* V2InC [P63/mmc]: PBEsol+DMFT largest lasting magnetic moment of any d shell in the paramagnetic regime 0.170 μB, maximum equal-time d-shell moment 1.822 μB, quasiparticle mass enhancement 1.238
* CdAl$_{4}$Sb$_{4}$S [No. 160], Li$_\text{Cd}$ defect, growth conditions most conducive to defect formation: r2SCAN+rVV10 with HSE06 band edges formation energy at the VBM for charge state 0 1.28 eV, formation energy at the VBM for charge state -1 1.33 eV
* BaAl$_{2}$GeS$_{6}$ [No. 1]: r2SCAN meta-GGA bulk modulus K 36 GPa
* Na3RhCl6 [P-31c], electrons: HSE06 with spin–orbit coupling 300 K Seebeck coefficient when doped to 1e+18 carriers per cubic centimeter -699 uV/K, 300 K Seebeck coefficient when doped to 1e+19 carriers per cubic centimeter -501 uV/K, 300 K Seebeck coefficient when doped to 1e+20 carriers per cubic centimeter -302 uV/K
* La$_{2}$PdCuZn$_{4}$ [No. 38]: r2SCAN meta-GGA ε$_{2}$ at 0.5 eV excluding the intraband (Drude) term 82, ε$_{2}$ at 0.75 eV excluding the intraband (Drude) term 46, ε$_{2}$ at 1 eV excluding the intraband (Drude) term 33, ε$_{2}$ at 1.25 eV excluding the intraband (Drude) term 28, ε$_{2}$ at 1.5 eV excluding the intraband (Drude) term 22, ε$_{2}$ at 2 eV excluding the intraband (Drude) term 25
* rock-salt lithium chloride, migration of the Cl vacancy, q=+1: RPA+ on HSE06's orbitals migration energy for a nearest-neighbour jump of 3.61 Å 0.76 eV
* MgIr2Ge [P4/mmm]: r2SCAN meta-GGA orbital-resolved DOS at E$_{F}$ for Ir 5d (eV⁻¹ per Ir atom) 0.45, orbital-resolved DOS at E$_{F}$ for Ge 4s (eV⁻¹ per Ge atom) 0.075, orbital-resolved DOS at E$_{F}$ for Ge 4p (eV⁻¹ per Ge atom) 0.11
* Fe3Ge [Fm-3m], +1% biaxial strain in the (110) plane: DFT (PBEsol) lowest zone-centre optic mode frequency (negative when imaginary) 209.2 cm^-1
* lead monoxide [No. 39]: r2SCAN+rVV10 energy above the hull (EAH) 36 meV atom⁻¹, cohesive energy of the solid 4.21 eV/atom, crystallographic density D$_{x}$ 9.91 g/cm3, DFT+SOC formation energy -1.116 eV/atom [experimental value: PbO (phase not stated): cohesive energy = 661.5 kJ/mol (standard enthalpy of atomisation at 298 K), density = 9.5 g/cm³ (given as relative density), formation enthalpy = -52.1 kcal/mol (298 K)]
* C6H16ClN [P31c]: r2SCAN+rVV10 formation enthalpy -0.3 eV/atom
* cubic scandium(III) oxide, nearest-neighbor N$_\text{O}$–F$_\text{O}$ pair: HSE06 hybrid DFT acceptor level (0/-) above E$_{v}$ 5.57 eV, acceptor level (0/-) below E$_{c}$ 0.13 eV, double acceptor level (-/2-) above E$_{v}$ 5.64 eV, double acceptor level (-/2-) below E$_{c}$ 0.06 eV
* dihafnium nitride [No. 141]: r2SCAN meta-GGA Fermi-level DOS including spin-orbit effects 0.44 per eV per atom, cohesive energy E$_{c}$ including the spin-orbit interaction 6.93 eV/atom
* calciotantite (CaTa$_{4}$O$_{11}$): r2SCAN meta-GGA average volume per atom 13 A^3/atom [experimental value: volume = 12.84 Å³/atom (diffraction)]
* ZrTi$_{2}$Te$_{4}$ [No. 12]: r2SCAN with spin–orbit coupling spin magnetization 0.10 T
* YZrTaN4 [Pnma]: DFT (PBEsol) formation enthalpy -1.5 eV/atom
* magnesium telluride [No. 166], 2D form, 1-layer-thick film: rMS-RPBEl surface electron affinity χ 2.6 eV
* TiSn3O8 [Immm], +2% biaxial strain in the (001) plane: DFT (PBEsol) electron effective mass m* 0.33 m_e
* BaAl(BO3)F2 [P63/m]: r2SCAN meta-GGA frequency of the most intense IR-active phonon 1288 cm^-1, intensity of the strongest infrared line 2423 km/mol, total infrared intensity 4779 km/mol, largest ω$_{LO}$ among the polar modes 1383 cm^-1
* BaPdGe$_{2}$ [No. 63]: r2SCAN+rVV10 crystallographic density D$_{x}$ 6.96 g/cm3, signed distance to the hull of all other phases (positive above) 30 meV atom⁻¹, cohesive energy of the solid 4.36 eV/atom, density of states at the Fermi level 0.57 per eV per atom
* lanthanum fluoride sulfide [No. 194]: HSE06 hybrid DFT calculated width of the largest electronic gap close to E$_{F}$ 2.831 eV, calculated gap between the highest occupied and lowest unoccupied levels 2.831 eV [experimental value: LaSF (P4/nmm): optical gap = 2.8 eV (at an unstated temperature)]
* Rb$_{2}$CaZrSe$_{4}$ [No. 10]: r2SCAN+rVV10 Zr–Se nearest-neighbor distance 2.69 Å, Ca–Se nearest-neighbor distance 2.92 Å, Rb–Se nearest-neighbor distance 3.30 Å
* Na2SrP2S6·8H2O [C2/c]: r2SCAN+rVV10 average volume per atom 12 A^3/atom [experimental value: volume = 12.73 Å³/atom (223 K, diffraction)]
* SrRh$_{6}$SiAs$_{3}$ (0001) [No. 187], Rh$_{3}$As$_{3}$ termination above SrRh$_{3}$Si: r2SCAN meta-GGA workfunction 4.8 eV
* LaY$_{3}$S$_{6}$ (20-1) [No. 11]: r2SCAN+rVV10 γ$_{surf}$ 0.8 J/m²
* VNiRuAl [No. 216]: r2SCAN meta-GGA formation enthalpy -0.5 eV/atom
* polar orthorhombic hafnium dioxide [No. 29], nearest-neighbor Ta$_\text{Hf}$–Al$_\text{Hf}$ pair: r2SCAN meta-GGA (remark: some electrons of Al_Hf–Ta_Hf(-8) may be the host's own; Al_Hf–Ta_Hf(-8) may not be converged) metastable transition level (7-/8-) above E$_{v}$ 5.00 eV
* Cu$_{6}$Zn$_{3}$Sn$_{3}$Se$_{4}$S$_{8}$ [No. 8], Li$_\text{Zn}$ defect, 2a site (0.84, 0, 0.17), most favorable growth conditions for the defect: r2SCAN with HSE06 band edges formation energy with the Fermi level at midgap 0.13 eV
* TmPdSn [P-62m]: r2SCAN meta-GGA tin 5p occupation number per atom 2.9, occupied Sn 5p band centre relative to E$_{F}$ -2.94 eV
* BaCu2Se2 [Pnma], interstitial Cu: r2SCAN with HSE06 band edges donor level (+/0) above E$_{v}$ 1.58 eV, donor level (+/0) below E$_{c}$ 0.11 eV
* Cu$_{2}$GaAlO$_{4}$ [No. 82]: HSE06 hybrid DFT formation enthalpy -1.7 eV/atom
* AgScS$_{2}$ [No. 164]: r2SCAN with spin–orbit coupling (remark: The undoped crystal's own electrons and holes change the coefficient by 10 μV/K or more up to 10¹⁸ per cm³ at 900 K, and the second set's often at heavier doping and lower temperature too. Those values hang on the gap, and on giving electrons and holes the same relaxation time. r2SCAN usually makes a gap too narrow. HSE06 gives these bands a gap of 1.91 eV) thermoelectric power of the undoped crystal at 900 K 146 uV/K
* W(110)/C-ended Ti$_{3}$AlC(111) interface: r2SCAN+rVV10 reversible work per unit area to separate the interface into two free surfaces 5.66 J/m², work of adhesion W$_{ad}$ (at most 2γ_metal) 5.66 J/m², Young's contact angle 63.4 degrees, interface distance d$_{int}$ 1.24 Å